In the laboratory, DySnPd2 (Fm-3m, Z = 4, diffraction) shows a volume of the conventional unit cell of 304 Å³.
According to lab measurements, NaNiF3 (Pnma, 20 atoms per cell, diffraction) has a volume of the conventional unit cell of 228 Å³.